Computed values

HfN on InAlP2(001) by r²SCAN with HSE06 band edges (remark: this method failed a lab check: a barrier's change between two contacts on one III–V crystal; this method failed a lab check: a barrier's change between two nitrides or other such compounds on Si or Ge) -> electron barrier 1.31 eV, hole barrier 0.92 eV
Hf6PtSn in Pm-3, iron substituting for platinum, 1 in 4 by PBEsol -> density of states within about 0.4 eV of the Fermi level 1.058 states/eV per atom, spin polarisation near the Fermi level -7.94 %, largest spin moment on one atom 1.747 μB
C3H5NO2SZn in P212121 by r²SCAN+rVV10 -> quadrupole coupling size (Zn) 16.3 MHz, highest NQR line (Zn) 4.57 MHz, field gradient Vzz (S) 17.6 ×10²¹ V/m², field gradient's asymmetry (S) 0.19, quadrupole coupling size (S) 29.5 MHz, highest NQR line (S) 14.8 MHz
GeB3 in Imma by r²SCAN with spin–orbit coupling -> undoped carriers of each sign (900 K) 2.8e+15 per cm³
Zn2GaAl9 in P4/mmm by r2SCAN -> resistivity times mean free path along worst axis 7.03 ×10⁻¹⁶ Ω m²
NiAu5Ga4 in C2/m by r2SCAN -> absorption of a small sphere in water (400 to 700 nm) 15 μm²/μm³, absorption of a small sphere in water (700 to 1350 nm) 3.6 μm²/μm³
Hf2ZrCo4Si4 in Immm, neutral hydrogen at an interstitial site, 33-atom cell, from the pure elements by SOGGA (remark: doubtful: it includes the strain energy of another functional's geometry) -> formation energy -0.2 eV
cubic perovskite RbUO3 by PBEsol -> lattice constant a 4.311 Å [experiment: a = 4.322 Å (powder, diffraction)]
Ag3Ni3PdO8 in C2/m by r²SCAN+U -> plasma frequency 1.45 eV, rms Fermi velocity 2.56 ×10⁵ m/s, resistivity times mean free path 65.4 ×10⁻¹⁶ Ω m², lowest plasma frequency 1.18 eV, highest plasma frequency 1.63 eV, resistivity times mean free path along best axis 50.7 ×10⁻¹⁶ Ω m²
CaZn2As2 in P4/nmm by PBEsol -> reflectance at 589 nm 49.28 %, refractive index at 589 nm 3.314, extinction coefficient at 589 nm 2.744, extinction coefficient at 193 nm 2.025
ScHfIrGa in P4mm by r2SCAN -> states at the Fermi level 0.48 per eV per atom
RuCu2Al in F-43m by HSE06 -> calculated band gap 0.0 eV
Na3B3O4(OH)4 in Cc by HSE06 -> electronic permittivity 2.25, refractive index 1.50, birefringence 0.038, reflectance below the gap 0.040, electronic polarisability 11.9 Å³ per formula unit
Ag6Sn9GeP12 in I-4, temperature: 900, bands: hse06, carriers: electrons, doping: 19 by AMSET without the carriers' screening of phonons (r²SCAN's bands fitted to HSE06's, with spin-orbit coupling) -> mobility of electrons at 900 K by AMSET 90 cm²/(V s), mobility of electrons at 900 K by AMSET along the second-best axis 83 cm²/(V s), share of polar phonons in the pure crystal's scattering of electrons at 900 K 95 %, rate at which polar phonons scatter electrons in the pure crystal at 900 K 53.2 per ps, mobility with 10¹⁹ electrons per cm³ at 900 K by AMSET 75 cm²/(V s), conductivity with 10¹⁹ electrons per cm³ at 900 K by AMSET 121 S/cm
V5C2 in C2/c by anisotropic Eliashberg theory in r²SCAN -> superconducting temperature by anisotropic Eliashberg theory in r2SCAN 0.0 K
SrAgTiTaO6 in R3 by the study of doping limits (r²SCAN, against HSE06's band edges) -> p-type doping limit above the valence-band top 1.76 eV, n-type doping limit below the conduction-band bottom 1.88 eV
CrZn2Ga in P4/mmm by r2SCAN -> states at the Fermi level per eV per atom of its element (Cr 3d) 0.51, states at the Fermi level per eV per atom of its element (Zn 3d) 0.009, states at the Fermi level per eV per atom of its element (Ga 4s) 0.013, states at the Fermi level per eV per atom of its element (Ga 4p) 0.23
Cr3B4 in Immm by PBEsol -> bulk modulus 319 GPa
4H-carborundum, hydrogen at an interstitial site neighboring nitrogen at an interstitial site by r2SCAN (remark: N_i can rearrange into a lower defect) -> binding energy (positive if they attract) (H_i(+1) + N_i(0) → H_i–N_i(+1)) 2.07 eV, binding energy (positive if they attract) (H_i(+1) + N_i(-1) → H_i–N_i(0)) 3.47 eV
hexagonal Rb3Sb in P63/mmc by HSE06 with spin–orbit coupling -> undoped Seebeck coefficient (a, 600 K) -409 μV/K, undoped Seebeck coefficient (a, 900 K) -275 μV/K, undoped Seebeck coefficient (c, 600 K) -407 μV/K, undoped Seebeck coefficient (c, 900 K) -278 μV/K
SrAg2Zn in R3m by r²SCAN+SOC -> density of states within about 0.2 eV of the Fermi level 0.414 states/eV per atom, mean Fermi velocity 7.879 10⁵ m/s
SrY2Ge4O12 in P4/nbm by r2SCAN -> density 4.69 g/cm³, energy above competing phases 41 meV/atom, cohesive energy 5.70 eV/atom
Pt5Cu6Zn in Immm by r2SCAN -> absorption of a small sphere in water (400 to 700 nm) 17 μm²/μm³, absorption of a small sphere in water (700 to 1350 nm) 4.5 μm²/μm³
La6SiP2Se3 in C2/m, (100)-oriented surface, La2PSe termination above La2SiSe by r²SCAN+rVV10 -> work function 2.7 eV